Na2TlScBr6 (R3, no. 146) was studied in r2SCAN+rVV10, where its formation energy equals -1.66 eV/atom.

Ce5Sm3N8 (R-3m, no. 166) was studied in r²SCAN, where its formation energy equals -1.72 eV/atom.

Within r2SCAN+rVV10, GeClF3 (P2_1, no. 4) is found to have a formation energy of -2.19 eV/atom.

Within r²SCAN, NaY2TaO6 (R3) is found to have a formation energy of -3.35 eV/atom.

Within HSE06, Sc2CoAl3 (P63/mmc) (remark: doubtful: it includes the strain energy of another functional's geometry) is found to have a formation energy of -0.49 eV/atom.

BaSm2Ti4O12 (Pm) was studied in PBE, where its formation energy equals -3.20 eV/atom.

As measured, Ag2MoO4 (Fd-3m) has a formation enthalpy of -840.6 kJ/mol (298.15 K). silver(I) molybdate (Fd-3m, no. 227) was studied in PBEsol, where its formation energy equals -1.15 eV/atom.

HfCu6Al (Pmm2, no. 25) was studied in r²SCAN, where its formation energy equals -0.12 eV/atom.

V2CoRh9 (P4/mmm, no. 123) was studied in r²SCAN, where its formation energy equals -0.27 eV/atom.

Within r²SCAN, Gd3Co (Pnma, no. 62) is found to have a formation energy of -0.01 eV/atom.

Y2IrNi3 (R-3m) was studied in HSE06, where its formation energy equals -0.51 eV/atom.

Within r2SCAN+SOC, Ti4InSiC2 (P-6m2, no. 187) (remark: doubtful: it includes the strain energy of another functional's geometry) is found to have a formation energy of -0.86 eV/atom.

Within r²SCAN, Rh5Ni2 (I4/mmm) (remark: doubtful: it includes the strain energy of another functional's geometry) is found to have a formation energy of 0.04 eV/atom.

Within r²SCAN, UAuGa (P63/mmc) is found to have a formation energy of -0.47 eV/atom.

Rb2SrPuO6 (Fm-3m, no. 225) was studied in r²SCAN, where its formation energy equals -2.32 eV/atom.

Within MACE-MPA-0 (machine-learned potential), Ti2Co3NiAl6 (I4mm, no. 107) is found to have a formation energy of -0.55 eV/atom.

In experiments on YIr (Pm-3m), the formation enthalpy is -132 kJ/mol (powder, direct synthesis calorimetry at 1473 K). Within PET-OMATPES (a learned potential that was trained on r2SCAN), at its own relaxed structure and not DFT's, B2 YIr (Pm-3m) is found to have a formation energy of -0.91 eV/atom.

Within HSE06, Sn2TaS3Te3 (P3m1, no. 156) (remark: doubtful: it includes the strain energy of another functional's geometry) is found to have a formation energy of -0.33 eV/atom.

Within r²SCAN, NiPt2 (Immm, no. 71) is found to have a formation energy of -0.07 eV/atom.

Within SOGGA, Ra4Mg4SbP3H4 (P3m1) is found to have a formation energy of -0.68 eV/atom.

Ac2MgMoO6 (P-1, no. 2) was studied in r2SCAN+U, where its formation energy equals -3.19 eV/atom.

Within MACE-MPA-0 (machine-learned potential), Sc4In2C (I4/mmm, no. 139) is found to have a formation energy of -0.48 eV/atom.

Within r²SCAN, ScAu2Zn (P4/mmm, no. 123) is found to have a formation energy of -0.59 eV/atom.

Within r2SCAN+SOC, Sc2In3N5 (Imm2) is found to have a formation energy of -0.79 eV/atom.

RaWF6 (R-3m) was studied in r2SCAN+SOC (remark: doubtful: it relaxed to a cell whose proportions differ from the given one's by over 8%), where its formation energy equals -3.12 eV/atom.

C13H14BrNO4 (C2) was studied in r2SCAN+rVV10, where its formation energy equals -0.18 eV/atom.

Within r²SCAN, FeCo6Ni (Amm2, no. 38) is found to have a formation energy of 0.02 eV/atom.

LaNiRhP2 (P4/nmm, no. 129) was studied in r²SCAN, where its formation energy equals -1.13 eV/atom.

TiTa2Ir (P4_2/mmc, no. 131) was studied in r²SCAN, where its formation energy equals -0.58 eV/atom.

Within r²SCAN, BiReO4 (Cmcm, no. 63) is found to have a formation energy of -1.58 eV/atom.

Within LDA, Mg3BAsO3 (P6_3/mmc, no. 194) (remark: doubtful: it includes the strain energy of another functional's geometry) is found to have a formation energy of -2.12 eV/atom.

Within r2SCAN+rVV10, K2LaUTe4 (P2/m, no. 10) is found to have a formation energy of -1.50 eV/atom.